DFT results

r²SCAN with HSE06 band edges predicts that vanadium nitride on SiGe (100) (remark: this method failed a lab check: a barrier's change between two nitrides or other such compounds on Si or Ge) has an Ec − EF at the interface of 0.874 eV and an EF − Ev at the interface of 0.160 eV. r²SCAN with HSE06 band edges gives oxygen-site carbon (C_O) in carlfriesite (CaTe3O8) (8f (0.1, 0.24, 0.12), growth conditions giving the lowest defect formation energy) a defect formation energy at mid-gap of 6.57 eV. DFT-r2SCAN gives Ca2InSn in P21/m a calculated Eg of 0.00 eV. r²SCAN+rVV10 predicts that MnDyKSe3 in Cmcm, no. 63 has a closest Mn–Se contact distance of 2.47 Å, a closest Dy–Se contact distance of 2.86 Å and a closest K–Se contact distance of 3.31 Å. r²SCAN+rVV10 gives SnGaAgSe4 in I-4, no. 82 a mean atomic volume of 26.7 Å^3/atom. r²SCAN+U predicts that FeCdK2F6 in I4/mmm, no. 139 has a mean atomic volume of 15.4 Å^3/atom. SevenNet-l3i5 (machine-learned potential) gives Zn2Pb4S3Se3 in C2/m, no. 12 a mean atomic volume of 25.5 Å^3/atom. RPA predicts that Al2ZnO4 spinel (at the r2SCAN geometry) has a bulk elastic modulus of 214 GPa. In the lab, it shows a bulk modulus of 211 GPa (polycrystal). DFT-HSE06 gives RaSn2O4H2 in P2_1/m, no. 11 a calculated Eg of 2.74 eV. DFT-r2SCAN gives KNbO8P2 in P2_1/c, no. 14 a F_vib including zero-point energy at 50 K of 87 meV per atom, a F_vib including zero-point energy at 100 K of 85 meV per atom, a F_vib including zero-point energy at 200 K of 75 meV per atom, a F_vib including zero-point energy at 298 K of 58 meV per atom, a F_vib including zero-point energy at 600 K of -26 meV per atom and a F_vib including zero-point energy at 1000 K of -188 meV per atom. HSE06 with spin–orbit coupling gives mobile electrons in NbLi3O4 in P2/c, no. 13 a thermopower at 300 K for a doping level of 1e+18 cm⁻³ of -599 uV/K, a thermopower at 300 K for a doping level of 1e+19 cm⁻³ of -403 uV/K, a thermopower at 300 K for a doping level of 1e+20 cm⁻³ of -225 uV/K and a thermopower at 300 K for a doping level of 1e+21 cm⁻³ of -108 uV/K. r²SCAN+rVV10 gives InNaCs2P2 in Ibam, no. 72 an energy offset between the first and second valence bands of 0.07 eV. vdW-DF3-opt2 gives BiTlO3 in R-3, no. 148 a magnetization M of 0.00 Bohr magnetons per atom. r²SCAN+U gives Co2SrF6 in P-31m, no. 162 (at a temperature of 300 K) a median mean free path (MFP) of heat-conducting phonons of 16 nm, a median phonon group velocity (heat-carrying modes) of 2.5 km s⁻¹ and a median phonon lifetime (heat-carrying modes) of 5.8 ps. DFT-r2SCAN predicts that ScZr2Zn5 in I4/mmm has an imaginary dielectric function ε2 (interband only) at 0.5 eV of 51, an imaginary dielectric function ε2 (interband only) at 0.75 eV of 40, an imaginary dielectric function ε2 (interband only) at 1 eV of 35, an imaginary dielectric function ε2 (interband only) at 1.25 eV of 25, an imaginary dielectric function ε2 (interband only) at 1.5 eV of 20 and an imaginary dielectric function ε2 (interband only) at 2 eV of 18. r²SCAN+rVV10 gives TaAg3Te4 in P-43m, no. 215 a bulk elastic modulus of 22 GPa.